Simulation summary

ordered ZnTe0.75Se0.25 in #215, Eu_{Zn}; r2SCAN+rVV10 with HSE06 band edges; ε(0/+1) − Ev: 0.21 eV; Ec − ε(0/+1): 1.87 eV
Ca3Ga3Ge3O14 in P321; r²SCAN; Ge 4p orbital occupancy per atom: 1.0; centroid of the occupied Ge 4p PDOS (EF = 0): -3.71 eV; O 2p orbital occupancy per atom: 5.0; centroid of the occupied O 2p PDOS (EF = 0): -2.04 eV
β-Ga2O3/β-Al0.75In0.25GaO3 on β-Al0.5In0.25Ga1.25O3(001); a dielectric-dependent hybrid + spin-orbit coupling (remark: this method failed a lab check: barrier for holes); hole barrier from the first layer into the second layer: 0.028 eV
TlTaSe3 in #62; r2SCAN shifted to the HSE06 gap + spin-orbit coupling; calculated energy difference ΔE (absorption onset minus band gap): 0.08 eV; optical absorption edge at 10 μm⁻¹ (direct transitions only): 0.98 eV; optical absorption coefficient for vertical transitions at a wavelength of 589 nm: 11 per μm; ideal solar cell efficiency η (thickness L = 0.5 μm, direct absorption): 19.7 %
Y3Ni4Si4 in #71; r²SCAN; orbital-resolved DOS at EF for Y 4d (eV⁻¹ per Y atom): 0.56; orbital-resolved DOS at EF for Ni 3d (eV⁻¹ per Ni atom): 0.58; orbital-resolved DOS at EF for Si 3p (eV⁻¹ per Si atom): 0.39
lacunar spinel GeV4S8; r2SCAN+U and PBEsol+U; effective e33 along the optimum direction: 0.20 C/m²; largest longitudinal piezoelectric charge coefficient: 2.2 pC/N; maximum shear piezoelectric coefficient d: 4.4 pC/N; absolute value of the hydrostatic piezoelectric charge coefficient: 0.1 pC/N; piezoelectric voltage constant g33 maximized over crystal orientation: 17.8 mV m/N; max. thickness-mode k²: 0.3 %
CrAlP in #107; r²SCAN; energy above the ground-state hull: 208 meV atom⁻¹; energy of cohesion: 3.80 eV/atom; ρ: 5.00 g cm⁻³
ordered Cs0.5Na0.5InBr2 in #10; MACE-MPA-0 (machine-learned potential); Hill shear modulus: 5.37 GPa; Hill Young's modulus EH: 14.29 GPa; VRH Poisson's ratio: 0.330; polycrystalline longitudinal sound velocity: 2.395 km s⁻¹; polycrystalline shear wave velocity: 1.206 km s⁻¹; Debye temperature (elastic): 118.1 K
Mg2NbPb in #12; HSE06; calculated electronic band gap: 0.00 eV
indium(I) iodide (InI) in #63; r²SCAN; calculated smallest valence-to-conduction band separation at the same k-point: 1.61 eV
K9Y3Si12O32F2 in #2; r²SCAN; energy above the ground-state hull: 0.0 meV atom⁻¹; energy of cohesion: 5.95 eV/atom; ρ: 2.86 g cm⁻³
Ta2Pt3Se8 in Pbam, Se vacancy, site 4h at 0.07 0.37 0.5, in the growth that favours it most; r2SCAN with HSE06 band edges; formation energy (charge 0, Fermi level at VBM): 1.64 eV; formation energy (charge -1, Fermi level at VBM): 3.07 eV
Al2AsSb in R3m, on the lattice of Ga2AsSb; r²SCAN; nearest-neighbor distance averaged over all atoms: 2.519 angstrom; ⟨dNN⟩ (Al site, 4-fold coordination): 2.561 angstrom
Ni2RhGa in #119; r²SCAN; Rh magnetic moment: 0.38 μ_B
Ho(IO3)3 in P21/c; r2SCAN shifted to the HSE06 gap; static refractive index n(0): 2.00; optical dielectric constant: 4.00; real part of the complex refractive index at 589 nm: 2.05; optical birefringence (λ → ∞): 0.100; birefringence at a wavelength of 589 nm: 0.110; reciprocal dispersive power: 29
largely disordered BeTa on amorphous HfO2 with 4.5 O/nm² between them; r2SCAN with HSE06 band edges (remark: a learned potential made the glass; doubtful); Schottky barrier height for holes: 4.211 eV
bismuth nickel manganese oxide (Bi2NiMnO6) in #14; r2SCAN+U; mean combined spin moment of each Ni atom and the polarization it induces: 2 μ_B; mean combined spin moment of each Mn atom and the polarization it induces: 3 μ_B
PrZn3WN5 in #4; r²SCAN; ρ: 7.19 g cm⁻³; formation energy with respect to competing phases: 61 meV atom⁻¹
antiperovskite Nd3InN, (100) surface plane; RPBE; ΔE_N (RPBE): -1.49 eV
Cs4Ag3SrF12 in #229; r²SCAN; net spin moment: 0.15 μ_B/atom
MnSnF4 in #109; r2SCAN+U; Néel temperature TN: 28 K; MFA critical temperature Tc: 44 K; Weiss constant θ: -46 K; magnon bandwidth: 4.6 meV; maximum magnon velocity: 1.8 km s⁻¹; minimum spin-wave velocity: 1.2 km s⁻¹
ScZr2NiIr2Al3 in #38; r²SCAN (remark: metallic, and in good metals electrons carry most of the heat); bulk/shear modulus ratio: 2.78; longitudinal sound velocity vL: 5.27 km s⁻¹; sound velocity vT (shear mode): 2.60 km s⁻¹; average elastic wave velocity vm: 2.92 km s⁻¹; Debye temperature: 340 K; glass limit of κ_lat: 0.89 W/(m K)
V2Si2O7 in #2; r2SCAN+U; mass-specific isochoric heat capacity at 298 K: 0.664 kJ/(kg K)
cubic yttrium oxide in #206, Ge_{Y}-Ge_{Y} pair; HSE06 (remark: some electrons of Ge_Y–Ge_Y(-4) may be the host's own; the host may rearrange around Ge_Y–Ge_Y(-4)); metastable ε(-4/-3) − Ev: 5.21 eV; metastable Ec − ε(-4/-3): 0.45 eV
C40 CrSi2 in P6222, (0001) surface, 8.4 Å film; LDA; work function: 4.46 eV; vs experiment: CrSi2 (P6222): work function 3.7 eV
Mn3Al2Si3O12 in Ia-3d; r2SCAN+U; bulk/shear modulus ratio: 1.88; longitudinal sound velocity vL: 8.54 km s⁻¹; sound velocity vT (shear mode): 4.76 km s⁻¹; average elastic wave velocity vm: 5.30 km s⁻¹; Debye temperature: 737 K; glass limit of κ_lat: 2.2 W/(m K); vs experiment: longitudinal speed of sound 8.414 km/s (garnet, 298 K, Hill average from single-crystal constants, resonance), transverse speed of sound 4.723 km/s (garnet, single crystal, 298 K, Hill average of single-crystal constants, resonance), Debye temperature 730.7 K (garnet, single crystal, 298 K, from elastic constants, resonance)
SrZrO3 in R-3c; r²SCAN; first-order pressure coefficient of the electronic gap: 17.1 meV/GPa; calculated volume deformation potential of the band gap aV: -2.73 eV; calculated aV (lowest direct gap): -1.30 eV; hydrostatic bulk modulus: 160 GPa; vs experiment: SrZrO3 (Pnma): bulk modulus 157 GPa (powder, quoted from McKnight et al. and Knight and Bull)
Fm-3m AgCl(110) on Ia-3 La2O3(110); r2SCAN+rVV10; work of separation per unit area: 1.04 J m-2; shortest film–substrate distance: 2.13 angstrom; interfacial dipole energy: 2.59 eV
La2Ni4CuSn3 in #115; r²SCAN; reflectivity for light of wavelength 450 nm: 43 %; reflectivity for light of wavelength 550 nm: 46 %; reflectivity for light of wavelength 633 nm: 53 %; reflectivity for light of wavelength 650 nm: 55 %
LaAg3Al2 in P6/mmm; HISS; density of states N(E) averaged over approximately EF ± 0.4 eV: 0.436 states/eV per atom
Cd2OSe in I-42d, at 4 GPa; N12; mean atomic volume: 20.4 Å³/atom
TaN in P-62m; SCAN; formation energy from the elements: -1.31 eV/atom; vs experiment: TaN (phase not stated): formation enthalpy -58.2 kcal/mol, or -1.26 eV/atom (298 K)